Computed values

Calculations on Ti7Nb3Ga3Sb3 in P-62m, no. 189 with r2SCAN yield a magnetic moment of 0.00 Bohr magnetons per atom. Calculations on NbWMn6 in Cmme, no. 67 with r2SCAN yield a largest atom-resolved magnetic moment of 3.90 μ_B, a saturation magnetisation μ_0M_s of 0.00 T, an absolute value of the spin polarization at E_F of 0.00 % and an energy gain of the FM state over the most stable alternative spin configuration of -244 meV per magnetic atom. With r2SCAN+rVV10, we obtain for tungsten oxytetrafluoride in I4, no. 79 a volume of 13.1 Å³/atom. Measurements on WOF4 (C2/m) find a volume of 14.86 Å³/atom (diffraction). With LDA, we obtain for PbTi2SiO6 in Fm-3m, no. 225 (under an applied pressure of 8 GPa) a directionally averaged hole effective mass (harmonic mean) of 0.377 mₑ. Calculations on SrLa2AlN in P4/mmm, no. 123 with r2SCAN yield a ΔE_f of -0.76 eV/atom. With r2SCAN, we obtain for La(BH4)3 in Fm-3c, no. 226 an E above hull of 0.0 meV per atom, an E_coh of 3.50 eV/atom and a theoretical density of 1.53 g/cm³. With PBEsol, we obtain for Sc6FeZn5 in Immm, no. 71 a volume of 17.4 Å³/atom. With r2SCAN, we obtain for SrCa3Ni in Pnma, no. 62 a volume of 37.4 Å³/atom. Calculations on D022 vanadium trialuminide with optB88-vdW yield a volume of 14.7 Å³/atom. Calculations on C on O's site in amorphous Si4O5N2 (mean over sites) with r2SCAN (remark: the same calculation in HSE06 failed its lab check in oxides; a learned potential made the glass) yield a double donor level (+2/+1) above E_v of -0.10 eV, a donor level (+1/0) above E_v of 0.82 eV, an acceptor level (0/-1) above E_v of 2.17 eV, a double acceptor level (-1/-2) above E_v of 3.43 eV and a transition level (+1/-1) above E_v of 1.50 eV. With r2SCAN, we obtain for Rh2TaGa in I4/mmm, no. 139 a 4p orbital population per Ga atom (occupied states) of 2.4 and an occupied Ga 4p band center relative to the Fermi level of -4.21 eV. Calculations on SrCoGa5 in P4/mmm, no. 123 with r2SCAN yield a distance between the nearest cobalt and gallium atoms of 2.49 Å and a distance between the nearest strontium and gallium atoms of 3.03 Å. Calculations on Rh5CuZn2B2 in P4/mbm, no. 127 with r2SCAN yield a ħω_p of 4.59 eV, a square root of the mean-square Fermi velocity of 5.15 ×10⁵ m/s, a ρλ of 12.8 ×10⁻¹⁶ Ω m², a minimum plasma frequency of 2.50 eV, a maximum plasma energy ħω_p of 7.13 eV and a best-axis ρλ of 5.59 ×10⁻¹⁶ Ω m². With r2SCAN, we obtain for MgIn2F8 in C2/m (at 300 K) a frequency below which phonons contribute 50% of κ_L in 100 nm grains of 69 1/cm and a frequency below which phonons contribute 90% of κ_L in 100 nm grains of 211 1/cm. With r2SCAN, we obtain for SrAg5Se4 in Immm, no. 71 a mean Bader charge on silver atoms of 0.32 e, a mean Bader charge on strontium atoms of 1.48 e and a mean Bader charge on selenium atoms of -0.77 e. Calculations on K2CdSeS in P21/m with r2SCAN+rVV10 shifted to the HSE06 gap yield a n_∞ of 2.05, a clamped-ion dielectric permittivity ε(∞) of 4.21, a refractive index n (λ = 589 nm) of 2.18, a long-wavelength Δn of 0.087, a birefringence at 589 nm of 0.141 and an E_onset (direct absorption, α = 1/μm) of 2.54 eV.